{"compound": "Bi2 Sb6 Sn3", "space_group": "R-3m", "method": "r2SCAN+rVV10", "shortest Sb–Sb distance [Å]": 2.95, "closest Sn–Sb contact distance [Å]": 2.97, "shortest Bi–Bi distance [Å]": 3.05}
{"compound": "Co1 Mo1 Ni2", "space_group": "I4/mmm", "system": "(100) surface plane, 7.0 Å thick layer", "method": "DFT-PBEsol", "surface energy γ [J m-2]": 3.07}
{"compound": "Fe2 Hf1 Sb1", "space_group": "P63/mmc", "method": "DFT-r2SCAN", "principal component of the electric field gradient at the iron site [×10²¹ V/m²]": -3.59, "η of the EFG at Fe": 0.38, "principal component of the electric field gradient at the hafnium site [×10²¹ V/m²]": -1.97, "η of the EFG at Hf": 0.74, "abs(CQ) for Hf [MHz]": 160, "highest Hf NQR frequency [MHz]": 32.4}
{"compound": "Mo1 O8 Pa1 Sc2", "space_group": "Cmmm", "method": "DFT-r2SCAN", "Mo-site μ_spin magnitude (incl. SOC) [μB]": 0.47}
{"compound": "Ca4 S3 Te1", "space_group": "Pm-3m", "system": "temperature: 300, grain: 20, mass of: Te, mass: 79.0", "method": "Boltzmann equation in r2SCAN, with Te's mass set to 79", "relative coherence contribution to the lattice thermal conductivity at 300 K (BTE, r2SCAN, one element's mass changed) [%]": 4.48, "four-phonon contribution to the total scattering rate of heat-carrying phonons at 300 K with one element's mass modified (BTE, r2SCAN) [%]": 15.5, "mean free path above which phonons carry half of the heat at 300 K (Boltzmann transport equation, r²SCAN, altered mass for one element) [nm]": 24.4, "BTE-calculated LTC along the a axis at 300 K using r2SCAN with one element assigned a different mass [W/mK]": 5.99, "r2SCAN lattice thermal conductivity κ_lat in the b direction at 300 K from the Boltzmann transport equation with one element's mass altered [W/mK]": 5.99, "κph ∥ c (300 K, phonon BTE, DFT-r2SCAN, modified mass for one element) [W/mK]": 5.99}
{"compound": "Pt-terminated PtCoO2 (0001) with an Ag (001) overlayer", "method": "r2SCAN+rVV10", "work of separation [J m-2]": 3.66, "adhesion work (no more than twice the surface energy of the metal) [J m-2]": 2.59, "Young contact angle θY [degrees]": 0, "interfacial spacing d [Å]": 2.29}
{"compound": "Mn1 O8 P2 Sr1 Zn1", "space_group": "P-1", "method": "r2SCAN+U shifted to the HSE06 gap", "lowest photon energy with direct absorption coefficient α_dir ≥ 1 μm⁻¹ [eV]": 6.21, "theoretical absorption threshold measured from the band-gap energy [eV]": 1.28, "lowest photon energy with direct absorption coefficient α_dir ≥ 10 μm⁻¹ [eV]": 7.36, "direct optical absorption coefficient α at λ = 589 nm [per μm]": 0.00, "theoretical maximum power conversion efficiency of a 0.5 μm thick solar cell from direct absorption [%]": 0.0}
{"compound": "As1 Fe2 P1 Sr1", "space_group": "I4mm", "method": "DFT-r2SCAN", "principal component of the electric field gradient at the arsenic site [×10²¹ V/m²]": -1.60, "η of the EFG at As": 0.23, "abs(CQ) for As [MHz]": 12.0, "highest As NQR frequency [MHz]": 6.05, "principal component of the electric field gradient at the phosphorus site [×10²¹ V/m²]": 0.34, "η of the EFG at P": 0.18}
{"compound": "Ag5 Cr2 F12", "space_group": "C2/m", "method": "r2SCAN+U", "mean phonon frequency ⟨ω⟩ for Ag atoms [cm⁻¹]": 95, "mean phonon frequency ⟨ω⟩ for Cr atoms [cm⁻¹]": 330, "mean phonon frequency ⟨ω⟩ for F atoms [cm⁻¹]": 273}
{"compound": "Ba2 Cr1 O4", "space_group": "P21/c", "system": "(011) surface plane, O-terminated, with O and Ba beneath", "method": "r2SCAN+U", "m_loc of the uppermost Cr sites [μB]": 1.47}
{"compound": "LaMg3Ru", "space_group": "P21/m", "method": "DFT-r2SCAN", "optical dielectric constant (real part, 633 nm)": -5.8, "absorptive part ε2 of the complex permittivity for 633 nm light": 19}
{"compound": "Cd1 Se1 Te3 Zn3", "space_group": "Amm2", "method": "DFT-PBEsol", "Voigt–Reuss–Hill shear modulus [GPa]": 20.58, "aggregate Young's modulus Y (VRH) [GPa]": 54.18, "Voigt-Reuss-Hill Poisson ratio ν_VRH": 0.317, "longitudinal sound velocity vl (polycrystalline) [km/s]": 3.664, "polycrystalline transverse sound velocity [km/s]": 1.898}
{"compound": "Mn1 O12 V5", "space_group": "C2", "method": "r2SCAN+U", "magnetic moment at the Mn site [μB]": 4.08}
{"compound": "Ga2SnGeSe2", "space_group": "R3m", "method": "DFT-HSE06", "theoretical energy band gap [eV]": 0.00}
{"compound": "Au1 Ni1 Y1 Zn1", "space_group": "R3m", "method": "RPA@r2SCAN", "enthalpy of formation [eV per atom]": -0.48}
{"compound": "Fe2 Mo1 Ni9", "space_group": "P4/mmm", "method": "DFT-r2SCAN", "unscreened Drude ħω_p [eV]": 2.95, "lowest of the three principal unscreened plasma energies [eV]": 2.17, "Q_LSP (−ε′/ε″) at 633 nm": 0.30, "αs (opaque sample) [%]": 32, "light transmittance τv of a 10 nm layer [%]": 12, "spectral width of the hyperbolic regime [eV]": 0.00}
{"compound": "Bi1 Te1 Zr2", "space_group": "P21/c", "method": "r2SCAN+rVV10", "total DOS at the Fermi energy calculated with SOC [per eV per atom]": 0.58}
{"compound": "hafnium tin carbide MAX phase", "space_group": "P63/mmc", "method": "r2SCANh", "isotropic modulus of rigidity [GPa]": 91.2, "E_iso [GPa]": 228, "Poisson's ratio (polycrystalline average)": 0.249, "C11 [GPa]": 259, "C12 [GPa]": 75.8, "C13 [GPa]": 108, "lab value": "Young's modulus = 237 GPa"}
{"compound": "Cd1 O6 Zn5", "space_group": "Cm", "system": "nitrogen replacing oxygen (NO) (site 5 of 6), N doping level: 8.33%", "method": "DFT-r2SCAN", "total magnetization of the cell [μB]": 1, "maximum local spin moment [μB]": 0.511}
{"compound": "C14H10N2", "space_group": "P21/c", "method": "rVV10", "remark": "without LO-TO splitting", "highest optical phonon frequency at Γ [cm⁻¹]": 3455}
{"compound": "Al3 Ca3 O14 Sn2 V1", "space_group": "P321", "method": "mBJ", "theoretical smallest valence-to-conduction band gap at the same k-point [eV]": 2.851}
{"compound": "B6 Mg2 Rh1", "space_group": "Pbam", "method": "DFT-r2SCAN", "αs (opaque sample) [%]": 58, "light transmittance τv of a 10 nm layer [%]": 29, "spectral width of the hyperbolic regime [eV]": 0.00, "average interband contribution to Im(ε) in the 800–2500 nm range": 6.9}
{"compound": "Cr2 F9 K1 Pb1", "space_group": "Pnma", "method": "r2SCAN+U", "average Bader charge of K [e]": 0.92, "average Bader charge of Pb [e]": 1.64, "average Bader charge of Cr [e]": 2.07, "average Bader charge of F [e]": -0.74}
{"compound": "Mn3 Rh4 Sc1", "space_group": "Im-3m", "method": "DFT-r2SCAN", "enthalpy of formation [eV per atom]": -0.61}